DFT results

Ge5SSe3Te in R3m, no. 160 was studied in GAM (remark: doubtful), where its harmonic mean of the directional hole effective masses equals 0.097 m0.

Within r2SCAN+rVV10, ordered In0.75Al0.25P in I-42m, no. 121 is found to have a volume per atom of 24.1 Å^3/atom.

Within HSE, MgSO4·5H2O in P-1 is found to have a calculated band gap E_g of 7.11 eV.

P3O7 in Pnma was studied in r2SCAN+rVV10, where its volume per atom equals 11.6 Å^3/atom.

Within r²SCAN, SrNbO3 in Cmcm is found to have a stiffness coefficient c11 of 414 GPa, a stiffness coefficient c12 of 87.6 GPa, a stiffness coefficient c13 of 50.2 GPa, a stiffness coefficient c22 of 257 GPa, a stiffness coefficient c23 of 105 GPa and a stiffness coefficient c33 of 335 GPa.

Pt2PdSi in Cmcm, no. 63 was studied in r²SCAN, where its volume-normalised absorption cross-section of a small spherical particle in water over 400–700 nm equals 18 μm²/μm³ and its volume-normalised absorption cross-section of a small spherical particle in water over 700–1350 nm equals 5.5 μm²/μm³.

La4BiTe2Se in P2/m was studied in r2SCAN+rVV10, where its ε_1 at 633 nm equals 4.8 and its imaginary part of the dielectric function at 633 nm equals 4.2.

Within r2SCAN+rVV10, Bi3ScSe6 in P2_1/m, no. 11 is found to have an energy spacing of the two uppermost valence bands of 0.18 eV.

Within r2SCAN+rVV10, CuMoS2 in P1, no. 1 is found to have an E_f of -0.58 eV per atom.

TeSe2 in R-3m, no. 166 was studied in r2SCAN+rVV10, where its ΔE_hull equals 19 meV atom⁻¹, its atomization energy per atom equals 2.63 eV per atom, its volumetric mass density equals 5.64 g cm⁻³ and its formation enthalpy with spin-orbit coupling equals 0.016 eV per atom.

Within GGA-PBEsol, Ru2CuNi in Pmm2, no. 25 (remark: without LO-TO splitting) is found to have an ω_max(Γ) of 274 1/cm.

Within HSE, MgRh4CoGa2 in P4/mmm, no. 123 is found to have an electronic density of states near the Fermi level (within about 0.2 eV) of 0.291 states/eV per atom, a spin polarization ratio near the Fermi energy of -12.13 % and a largest atomic spin magnetic moment of 2.471 μ_B.

Within r²SCAN, Li4BaZn3F12 in R32, no. 155 is found to have a volume per atom of 12.9 Å^3/atom.

Pt5Sb2 in C2/c, no. 15 was studied in r²SCAN, where its Pt 5d PDOS per atom integrated over occupied states equals 9.0, its centre of gravity of the occupied Pt 5d states with respect to the Fermi energy equals -3.39 eV, its Sb 5s PDOS per atom integrated over occupied states equals 1.6, its centre of gravity of the occupied Sb 5s states with respect to the Fermi energy equals -10.19 eV, its Sb 5p PDOS per atom integrated over occupied states equals 3.1 and its centre of gravity of the occupied Sb 5p states with respect to the Fermi energy equals -4.58 eV.

Within r²SCAN, B2AsP in P-4m2, no. 115 is found to have an effective mass of electrons of 0.37 m0.

La5Y2In in Fmm2, no. 42 was studied in r²SCAN, where its interband contribution to ε_2 at 3 eV equals 9.7 and its interband contribution to ε_2 at 5 eV equals 4.4.

Within r²SCAN, YAuAs2 in Cmce, no. 64 is found to have a reflectivity (450 nm) of 48 %, a reflectivity (550 nm) of 52 %, a reflectivity (633 nm) of 53 % and a reflectivity (650 nm) of 53 %.

FeSnF4 in C2/c, no. 15 was studied in r2SCAN+U, where its volumetric mass density equals 4.85 g cm⁻³.

Within HSE, a neutral Ga vacancy (4-fold site) in Ba2Au4Ga3Sn in P-4m2 (30-atom cell, from the pure elements) (remark: doubtful: it includes the strain energy of another functional's geometry) is found to have a ΔE_f of 0.47 eV.

Within r2SCAN+rVV10, NbVSe6 in Pm is found to have a G-modulus of 25 GPa and an E-modulus of 62 GPa.

Within r²SCAN, Cr substituting for Mo in TaW6Mo in Cmmm (1 in 4) is found to have a lattice parameter a of 6.345 Å, a lattice constant b of 8.979 Å, a length of lattice vector c of 4.486 Å, a mean dopant-site bond length (CN = 8) of 2.718 Å and a change in average atomic volume of -0.692 %.

Within HSE, a Se interstitial (Se_i) in CuTiPSe5 in P-1, no. 2 is found to have a charge-state transition level (2+/+) referenced to the VBM of 0.31 eV, a charge-state transition level (2+/+) under the CBM of 0.62 eV, a charge-state transition level (+/0) referenced to the VBM of 0.42 eV and a charge-state transition level (+/0) under the CBM of 0.51 eV.

ThPtAl in P-62m, no. 189 was studied in r²SCAN, where its bare intraband plasma frequency ħω_p equals 2.77 eV, its minimum unscreened ħω_p over polarizations equals 2.35 eV, its lowest plasmon excitation energy equals 15.22 eV, its plasmonic FOM (−Re ε/Im ε) at 633 nm equals 0.01, its solar absorptance α_s (opaque) equals 43 % and its daylight transmission at 10 nm thickness equals 21 %.

K2CdO2 in Pbcn, no. 60 was studied in r²SCAN, where its electric field gradient V_zz at O equals -5.07 ×10²¹ V/m², its asymmetry parameter of the electric field gradient at O equals 0.76, its magnitude of e²qQ/h at the O site equals 3.14 MHz and its highest nuclear quadrupole resonance frequency of oxygen equals 0.864 MHz.

SrRuTeO6 in P312 (at 600 K) was studied in r²SCAN, where its median mean free path of heat carriers equals 12 nm, its median velocity of the phonons responsible for heat conduction equals 2.8 km/s and its thermal-conductivity-weighted median phonon lifetime equals 4.0 ps.

Within r²SCAN, the Mössbauer signal from 193Ir nuclei in GaIr2O6 in P321, no. 150 is found to have an average Mössbauer isomer shift (IS) referenced to iridium metal of -0.79 mm/s.

Within r²SCAN, Y2FeRuSi2 in P-4m2, no. 115 is found to have a stiffness coefficient c11 of 170 GPa, a stiffness coefficient c12 of 84.9 GPa, a stiffness coefficient c13 of 78.6 GPa, a stiffness coefficient c33 of 121 GPa, a stiffness coefficient c44 of 67.5 GPa and a stiffness coefficient c66 of 87.9 GPa.

In experiments on Cs4U3Mo3O20 (P1), the volume is 18.76 Å³/atom (diffraction). Within r²SCAN, Cs4U3Mo3O20 in P1, no. 1 is found to have a volume per atom of 19.2 Å^3/atom.

Within r2SCAN+U, Co2TeO3 in C2/c, no. 15 (600 K) is found to have a median group velocity of heat-carrying phonons along the direction of highest thermal conductivity of 2.4 km/s and a τ_median of heat carriers along the axis of largest κ of 6.3 ps.

NaGaSi2O6 in C2/c, no. 15 was studied in r²SCAN, where its density-of-states mass of conduction electrons equals 0.43 m0, its N_c at 300 K equals 7.1e+18 per cm³, its energy separation to the next conduction band equals 2.50 eV, its m_h* equals 3.9 m0, its m*_DOS,h equals 5.8 m0 and its effective density of states in the valence band at 300 K equals 3.5e+20 per cm³.

Within r²SCAN, ZrGa2Al in I-4m2 is found to have an electronic density of states near the Fermi level (within about 0.4 eV) of 0.285 states/eV per atom.

In the lab, Sb2Te3 (rhombohedral, R-3m) shows a formation enthalpy of -56.5 kJ/mol (298 K). Within r2SCAN+rVV10, Sb2Te3 in Fdd2, no. 43 is found to have an E_f of -0.04 eV per atom.